Calculated properties

## antiferroelectric orthorhombic lead hafnate, neutral Hf-site vacancy, supercell of 40 atoms
r²SCAN results
computed largest eigenvalue gap in the neighborhood of the Fermi level: 1.618 eV
computed energy separation between the highest filled and lowest empty states: 0.996 eV
experiment: undoped PbHfO3 (perovskite, Pbam): band gap 3.4 eV (optical measurement)

## AgCu2Rh (P4/mmm, #123)
r²SCAN results
bulk resistivity × MFP, directional mean: 8.243 10⁻¹⁶ Ω m²
basal-plane resistivity scaling figure of merit (ρ0λ): 8.372 10⁻¹⁶ Ω m²
ρ × λ parallel to the c axis: 7.997 10⁻¹⁶ Ω m²
ν (Hill average): 0.379
polycrystalline longitudinal elastic wave velocity vl: 4.677 km s⁻¹
transverse elastic wave velocity in the polycrystal: 2.067 km s⁻¹

## Ge, doped with 10^19.9 cm⁻³ Ga, grown at 900 °C with 10^−4 bar of hydrogen, annealed at 600 °C
VASP (PBEsol with hybrid band edges) results
remark: in holes, at the solubility limit
log10 of the maximum achievable doping in cm⁻³: 20.67

## BaCl4Zn (Pbcn, #60)
r2SCAN+U, scaled to measurement results
r2SCAN+U-derived photon energy of Mn(II) emission: 1.99 eV

## ClCoLiSe (P4/nmm, #129)
r2SCAN+rVV10 results
energy by which FM order is favored over the best competing order: -27 meV per magnetic atom

## La2Bi3Te3I9 (Cm)
r²SCAN results
E_form: -1.0 eV/atom

## GaInSe2 (P63mc, #186), isolated sheet, 1-layer-thick film
PBE+D3(BJ) results
cleavage energy: 0.3 J/m^2

## InN2Sc (P3m1, #156)
PET-OMat-S (machine-learned potential) results
minimum optical phonon frequency ω_min at the Γ point (imaginary modes negative): 121.3 cm^-1
direction-averaged lattice contribution to the thermal conductivity at 300 K: 59.75 W/m-K
basal-plane (⊥ c) lattice thermal conductivity at T = 300 K: 67.35 W/m-K
lattice thermal conductivity in the c direction at 300 K: 44.55 W/m-K
κl,avg (300 K, no isotope scattering): 60.03 W/m-K

## L10 CuNi (P4/mmm, #123)
GGA-PBE results
E_form: 0.0 eV/atom

## hexagonal close-packed technetium
GGA-PBE results
magnetic moment per atom: 0.0 μB/atom

## Al2GaInO6 (Cm, #8), neutral O-site vacancy (next to 3 Al), 30-site supercell, all Δμ = 0 relative to the elemental phases
GGA-PBEsol results
formation enthalpy: 6.4 eV

## Cs2HfF6 (cesium hexafluorohafnate) (P63mc, #186)
r²SCAN results
density: 5.03 g/cm3
formation energy ΔEcp relative to the most competing phases: 14 meV per atom
cohesive energy Ec: 5.15 eV/atom

## Cl5Hg3Rb3 (P2/m, #10)
r2SCAN+rVV10 results
magnetic moment per atom: 0.0 μB/atom

## Mg3Ni8Pd (P-4m2, #115)
SevenNet-l3i5 (machine-learned potential) results
minimum optical phonon frequency ω_min at the Γ point (imaginary modes negative): 79.80 cm^-1

## LiNbO3-type zinc metatitanate (R3c, #161)
DFT-LDA results
computed band-gap energy: 2.8 eV
experiment: ZnTiO3 (R-3): band gap 3.06 eV

## MgN2Ti (R-3m, #166)
r²SCAN results
density: 4.26 g/cm3
formation energy ΔEcp relative to the most competing phases: -119 meV per atom
cohesive energy Ec: 5.56 eV/atom

## WB2O6 (Cm)
r2SCAN+rVV10 results
atomic volume: 15 Å³ per atom

## Ir3LaZn2 (P6/mmm, #191)
r²SCAN results
magnetic moment per atom: 0.0 μB/atom

## Na3AuSe2 (R-3c)
r²SCAN results
ε_inf: 4.47

## HLiPd (P4mm, #99)
r²SCAN results
E_form: -0.3 eV/atom

## Pd2Ti (I4/mmm, #139)
GGA-PBEsol results
minimum optical phonon frequency ω_min at the Γ point (imaginary modes negative): 142.1 cm^-1

## Cu2Li3O6Sb (C2/c, #15)
r²SCAN results
volumetric heat capacity at 298 K in the harmonic approximation (r2SCAN): 3.35 MJ/(m³·K)

## Ga2Li2Zn (R-3m, #166)
r²SCAN results
magnetic moment per atom: 0.0 μB/atom

## KNbS3 (R3m, #160), +1.5% uniaxial strain parallel to [0001]
HSE06@PBE results
computed minimum vertical band gap: 2.496 eV

## cubic cadmium telluride, -3% uniaxial strain parallel to [111]
GGA-PBE results
hole effective mass (harmonic mean over directions): 0.181 m_0
experiment: unstrained CdTe (F-43m): hole mass 0.72 mₑ (of the heavy hole)

## GeS5Sr4 (P21/m, #11)
r2SCAN+rVV10 results
magnetic moment per atom: 0.0 μB/atom

## GeO4Sn (Cmmm, #65)
GGA-PBEsol results
computed band-gap energy: 0.9 eV

## TeCl2 (tellurium dichloride) (C2, #5)
r2SCAN+rVV10 results
magnetic moment per atom: 0.0 μB/atom

## LiInW2O8 (lithium indium tungstate) (P2, #3)
r2SCANh results
E_form: -2.3 eV/atom

## CdZn3O4 (Cm)
GGA-PBEsol results
E_form: -1.3 eV/atom

## HfCu2Si2 (I4/mmm)
r²SCAN results
spin polarization P of the electric current (P < 0 for minority spin): 0.0 %

## Hg3O (P-1, #2), ISPIN = 1
r2SCAN+rVV10 results
density: 12.89 g/cm3
cohesive energy Ec: 1.45 eV/atom
N(EF): 0.188 per eV per atom